Crystal & Symmetry & Case & Method & Remark & Highest zone-center phonon [cm-1] & experiment \\
\hline
Sc$_3$Sb$_2$Se & Immm & - & PET-OMAD-S (machine-learned potential) & without LO-TO splitting & 250 & - \\
Sc$_3$Zn$_4$ & I4/mmm & - & MACE-MPA-0 (machine-learned potential) & without LO-TO splitting & 174 & - \\
AuGaSe$_2$ & P4$_2$/m & - & PET-OMAD-S (machine-learned potential) & without LO-TO splitting & 273 & - \\
Sr3LaMn2Ti2O12 & R-3m & - & r2SCAN+U & has imaginary modes; without LO-TO splitting & 832 & - \\
La$_3$Ru$_2$Pb$_3$ & C2/m & - & PET-OMat-S (machine-learned potential) & without LO-TO splitting & 191 & - \\
NbSbO$_4$ & Pc & - & r2SCANh & without LO-TO splitting & 799 & - \\
ordered Sb$_2$Se$_{1.5}$S$_{1.5}$ & Pmc2$_1$ & - & r2SCAN+rVV10 & without LO-TO splitting & 312 & - \\
Li$_2$InGaS$_4$ & I$\bar{4}$ & at 8 GPa & DFT-r2SCAN & without LO-TO splitting & 523 & - \\
PdAg$_2$ & P$\bar{3}$m1 & on the lattice of PdZn2 & DFT-HSE06 & without LO-TO splitting & 249 & - \\
MgSiO$_3$ post-perovskite & - & +1% uniaxial strain along [010] & DFT-r2SCAN & without LO-TO splitting & 828 & unstrained MgSiO3 (R-3): highest zone-centre phonon = 802 cm⁻¹ (powder, 293 K, Raman spectroscopy) \\
Pt$_5$Cu$_3$ & Cmmm & - & MACE-MPA-0 (machine-learned potential) & without LO-TO splitting & 191 & - \\
Co2AlSi2 & P-3m1 & +2% biaxial strain in the (0001) plane & DFT-HSE06 & without LO-TO splitting & 449 & - \\
Cs$_2$Na$_2$OAt$_2$ & I4/mmm & - & SG4 & without LO-TO splitting & 289 & - \\
LiAs$_3$O$_8$ & C2/m & - & MACE-MPA-0 (machine-learned potential) & without LO-TO splitting & 917 & - \\
Ti$_3$Mn & Immm & - & MACE-MPA-0 (machine-learned potential) & without LO-TO splitting & 226 & - \\
Sn$_2$GeSiO$_8$ & Imm2 & - & PET-MAD-S 1.6 (machine-learned potential) & without LO-TO splitting & 858 & - \\